SnHfO4 (Pmn21) / r²SCAN / cell volume per atom 12 A^3/atom
Ca2Pd6InB (C2/m) / r²SCAN / cell volume per atom 19 A^3/atom
V2Ni4Cu3 (C2/m) / r²SCAN / cell volume per atom 11 A^3/atom
Ga4AlP3As2 (Imm2) / r²SCAN / cell volume per atom 21 A^3/atom
LaPtSb (P63/mmc) / mBEEF / cell volume per atom 25 A^3/atom
TiIrAl5 (P4/mmm) / r²SCAN / cell volume per atom 16 A^3/atom
TaMn2 (P63/mmc) / r²SCAN / cell volume per atom 14 A^3/atom; vs measured: volume = 13.26 Å³/atom (diffraction)
RbNaCd2Cl6 (C2/c) / r²SCAN+rVV10 / cell volume per atom 31 A^3/atom
CsCuTe3 (C2/c) / r²SCAN+rVV10 / cell volume per atom 35 A^3/atom
Ti4SnC2Se (P-6m2) / r²SCAN / cell volume per atom 14 A^3/atom
Ba6RhCuAu2 (R3) / r²SCAN / cell volume per atom 42 A^3/atom
Sr10N4SeS3 (P1), under biaxial strain of -2% in the (010) plane / PET-OMAD-S (machine-learned potential) / cell volume per atom 24 A^3/atom
cubic boron nitride, ε_[111] = -0.5%, uniaxial / GGA-PBEsol / cell volume per atom 6 A^3/atom; vs measured: unstrained BN (F-43m): volume = 5.91 Å³/atom (diffraction)
Y3NS3 (Pnma) / r²SCAN / cell volume per atom 21 A^3/atom
MgCdCu (P4/nmm) / r²SCAN / cell volume per atom 17 A^3/atom
C15H8Cl4N2O (P-1) / r²SCAN+rVV10 / cell volume per atom 12 A^3/atom